Calculated properties

LiAl₂VN₄ (Pmn2₁, No. 31) | r2SCAN | energy of formation -1.30 eV per atom
CsTlO₂ (R-3m, No. 166) | r2SCAN | energy of formation -1.05 eV per atom
Na2CaCdSb2 (Pmc21) | r2SCAN | energy of formation -0.69 eV per atom
MgAu4As2 (R-3m) | r2SCAN | energy of formation -0.09 eV per atom
Sr4H4I3Cl (Pmm2) | r²SCAN+rVV10 | energy of formation -1.49 eV per atom
Rh2MoO6 (P42/mnm) | r²SCAN+U | energy of formation -1.43 eV per atom
Al₂GeO₅ (C2/c, No. 15) | r2SCAN | energy of formation -2.73 eV per atom
TlF₃ (thallium(III) fluoride) (R-3c, No. 167) | r2SCAN | energy of formation -1.95 eV per atom [observed: TlF3 (Pnma): formation enthalpy = -136.9 kcal/mol (298 K)]
SrCa₂N₂ (Pbcn, No. 60) | r2SCAN | energy of formation -0.80 eV per atom
HgCdO₂ (P6₃/mmc, No. 194) | r²SCAN+rVV10 | energy of formation -0.89 eV per atom
Sr₂Ga₃Si (P-6m2, No. 187) | r2SCAN | energy of formation -0.57 eV per atom
YPd₂Ge₂ (I4/mmm, No. 139) | r2SCAN | energy of formation -0.84 eV per atom
rhombohedral KNbO3 (R3m) | HSE06 | energy of formation -2.60 eV per atom [observed: KNbO3 (orthorhombic perovskite, Amm2): formation enthalpy = -2.769 eV/atom (powder, 298 K, oxide melt solution calorimetry with thermochemical cycle)]
BaCuN (P4₂/mmc, No. 131) | r2SCAN | energy of formation -0.39 eV per atom
Rh₂ZnH₂ (I4/mmm, No. 139) | r2SCAN | energy of formation -0.12 eV per atom
Rb₂Be₃(CN₂)₄ (C2, No. 5) | r2SCAN | energy of formation -0.59 eV per atom
NbFeP (Pnma, No. 62) | PBE | energy of formation -0.92 eV per atom
Cs2Bi2Al2O7 (P-3m1) | HSE06 | energy of formation -2.06 eV per atom
BaSn2V2O8 (R-3m) | r2SCAN | energy of formation -2.39 eV per atom
Ca₃Ir₄Sb₄ (I-43m, No. 217) | r2SCAN | energy of formation -0.55 eV per atom
AgBi₂S₃Cl (P2₁/m, No. 11) | r2SCAN | energy of formation -0.53 eV per atom
Hf₄CN₃ (Pm-3m, No. 221) | LDA (remark: doubtful: it includes the strain energy of another functional's geometry) | energy of formation -2.12 eV per atom
Cs₈Fe₂O₃Te₄ (P-3m1, No. 164) | r²SCAN+rVV10 | energy of formation -1.36 eV per atom
beta-brass (CuZn) | revTPSS | energy of formation -0.11 eV per atom [observed: formation enthalpy = -23.9 kJ/mol]
double perovskite Ba₂ScSbO₆ | r²SCAN+rVV10 | energy of formation -3.04 eV per atom
LiPt₂Al (P4/mmm, No. 123) | r2SCAN | energy of formation -0.96 eV per atom
Ca2Sn (Pnma) | r2SCAN | energy of formation -0.77 eV per atom
Nb₂ReRu (Fm-3m, No. 225) | r2SCAN | energy of formation -0.29 eV per atom
Sc₂OSe₂ (I4/mmm, No. 139) | r2SCAN | energy of formation -2.35 eV per atom
YAuSi (P63mc) | r2SCAN | energy of formation -0.92 eV per atom
LiZnP (F-43m) | PET-OMAD-S (machine-learned potential) | energy of formation -0.56 eV per atom
Ca₂Cu₆P₅ (I4/mmm, No. 139) | r2SCAN | energy of formation -0.55 eV per atom